Simulation summary

Ta3N5 [#63]
functional: PBE0
remark: without LO-TO splitting
top optical phonon: 913 cm⁻¹
experiment: Ta3N5 (orthorhombic Ta3N5, Cmcm): highest zone-centre phonon 910 cm⁻¹ (film, 300 K, Raman spectroscopy)

tetragonal CaO2(001)/cubic GaP(110)
functional: r²SCAN+rVV10
work of separation: 1.77 J/m²
shortest distance across: 1.56 Å
interface dipole: -0.49 eV

Tl2Zr3OF12 [R-3m]
functional: r²SCAN
bulk over shear modulus: 2.02
longitudinal sound speed: 4.34 km/s
transverse sound speed: 2.37 km/s
mean sound speed: 2.65 km/s
Debye temperature: 324 K
minimum lattice thermal conductivity: 0.86 W/(m K)

Sr2Rh2P [#15]
functional: r²SCAN
calculated band gap: 0.00 eV

KBiHgBr6 [#149]
functional: HSE06
calculated band gap: 3.33 eV

Ba2MgBiAs [#36], T = 300 K
functional: r²SCAN+rVV10
median speed (heat carriers along the worst direction): 1.2 km/s
median lifetime (heat carriers along the worst direction): 26 ps

Cu2AgSnP7 [#11]
functional: HSE06
calculated band gap: 1.20 eV

La3Zr2TaN6 [C2/m]
functional: r²SCAN
permittivity at 633 nm (ε1): -4.5
permittivity at 633 nm (ε2): 2.9

HoNi2B2C [#139]
functional: r²SCAN
mean interband ε2 from 800 to 2500 nm: 19

LiLa3SnS7 [#173]
functional: HSE06
calculated band gap: 3.09 eV
experiment: band gap 2.4 eV (hexagonal)

Lu2BeC2 [#139]
functional: r²SCAN
volume: 14.2 Å³ per atom

Pd6InGe [P4/mmm]
functional: r²SCAN
states at the Fermi level: 0.67 per eV per atom

Ca3Rh2Si4 [C2/m]
functional: r²SCAN
volume: 19.6 Å³ per atom

AgMgP2O7 [#5]
functional: r²SCAN
field gradient Vzz (Ag): -11.3 ×10²¹ V/m²
field gradient's asymmetry (Ag): 0.10
field gradient Vzz (Mg): 1.62 ×10²¹ V/m²
field gradient's asymmetry (Mg): 0.19
quadrupole coupling size (Mg): 7.79 MHz
highest NQR line (Mg): 2.32 MHz

MoNiRu2 [#123]
functional: r²SCAN
mean Bader charge (Mo): 0.85 e
mean Bader charge (Ni): -0.20 e
mean Bader charge (Ru): -0.33 e

Hg3RuO2F6 [#164]
functional: r²SCAN+rVV10
mean Bader charge (Hg): 1.18 e
mean Bader charge (Ru): 2.21 e
mean Bader charge (O): -0.90 e
mean Bader charge (F): -0.66 e